Calculated properties

| compound | symmetry | system | theory | remark | highest phonon wavenumber at q = 0 (without LO–TO splitting) [cm⁻¹] | experiment |
|---|---|---|---|---|---|---|
| Ba2PbSnF8 | P4mm | - | SevenNet-l3i5+D3(BJ) (machine-learned potential) | without LO-TO splitting | 433 | - |
| LaGeSi | P63/mmc, No. 194 | - | PET-OMAD-S (machine-learned potential) | without LO-TO splitting | 308 | - |
| TiRuNiSi2 | I-4m2 | - | DFT (PBEsol) | without LO-TO splitting | 564 | - |
| PbFCl-type SrFBr | - | - | DFT (PBEsol) | without LO-TO splitting | 288 | - |
| WNbCSi | P3m1, No. 156 | - | r2SCAN meta-GGA | without LO-TO splitting | 633 | - |
| GaBPSb | P3m1 | - | DFT-LDA | without LO-TO splitting | 686 | - |
| Sr2(CO3)F2 | Cm, No. 8 | - | r2SCAN meta-GGA | without LO-TO splitting | 1486 | - |
| RuNiSi2 | P4/mmm | - | DFT (PBEsol) | without LO-TO splitting | 448 | - |
| hexagonal MgB2 | - | at 5 GPa | WC | without LO-TO splitting | 692 | - |
| 2H-SnS2 | - | +0.5% biaxial strain in the (0001) plane | PET-OMat-S+D3(BJ) (machine-learned potential) | without LO-TO splitting | 333 | unstrained SnS2 (P-3m1): highest zone-centre phonon = 339 cm⁻¹ (single crystal, room-temperature far-infrared reflectivity) |
| Si2GeSn | Pmm2, No. 25 | +2.25% biaxial strain in the (001) plane | r2SCAN meta-GGA | without LO-TO splitting | 429 | - |
| MoSiC2 | P63mc, No. 186 | - | PET-OMat-S (machine-learned potential) | without LO-TO splitting | 781 | - |
| IrO2 | P42/mnm, No. 136 | at 12 GPa | PET-OMAD-S (machine-learned potential) | without LO-TO splitting | 840 | IrO2 (rutile, P42/mnm) at ambient pressure: highest zone-centre phonon = 752 cm⁻¹ (A1g, highest of Raman-active modes only, Raman scattering) |
| MgZn3S4 | I-42m, No. 121 | - | DFT (PBEsol) | without LO-TO splitting | 367 | - |
| fluorite-type LaH2 | Fm-3m | - | r2SCAN meta-GGA | without LO-TO splitting | 961 | - |
| GaAs | - | - | DFT (PBEsol) | without LO-TO splitting | 263 | highest zone-centre phonon = 268.2 cm⁻¹ (far-infrared ellipsometry) |
| RbLaO2 | R-3m, No. 166 | at 7.5 GPa | DFT (PBEsol) | without LO-TO splitting | 443 | - |
| AlOCl | Pmmn, No. 59 | +2% uniaxial strain along [100] | r2SCAN+rVV10 | without LO-TO splitting | 835 | - |
| Ti2RuAl | P4/mmm, No. 123 | - | DFT-LDA | without LO-TO splitting | 323 | - |
| zinc-blende AlP | - | -1% biaxial strain in the (001) plane | DFT (PBEsol) | without LO-TO splitting | 441 | unstrained AlP (sphalerite, F-43m): zone-centre TO phonon = 439 cm⁻¹ (298 K) |
| cubic diamond (C) | - | - | DFT (PBEsol) | without LO-TO splitting | 1310 | highest zone-centre phonon = 1332 cm⁻¹ (diamond, single crystal, Raman) |
| SrIr2 | Fd-3m | - | PET-OMAD-S (machine-learned potential) | without LO-TO splitting | 192 | - |
| Sr4BiSbO | I4mm, No. 107 | - | r2SCAN meta-GGA | without LO-TO splitting | 283 | - |
| Pb2(BO3)F | P1, No. 1 | - | r2SCAN meta-GGA | without LO-TO splitting | 1270 | - |
| InAlNSb | R3m, No. 160 | - | DFT (PBEsol) | without LO-TO splitting | 664 | - |
| PbTiSe3 | P4mm, No. 99 | - | DFT (PBEsol) | without LO-TO splitting | 357 | - |
| 4H-ZnS | P63mc, No. 186 | started as P63mc | DFT (PBEsol) | without LO-TO splitting | 338 | ZnS (F-43m): highest zone-centre phonon = 277.5 cm⁻¹ (16 K, Raman scattering) |
| AuLi | P63/mmc, No. 194 | - | RPBE | without LO-TO splitting | 333 | - |
| matlockite-type BaFCl | P4/nmm, No. 129 | - | PET-OMAD-S (machine-learned potential) | without LO-TO splitting | 276 | - |
| YScIn2N4 | R-3m | - | MACE-MPA-0 (machine-learned potential) | without LO-TO splitting | 491 | - |
| cubic ReO3 | Pm-3m | - | RPBE | without LO-TO splitting | 667 | - |
| ZrWC2 | P-6m2, No. 187 | - | PET-OMat-S (machine-learned potential) | without LO-TO splitting | 728 | - |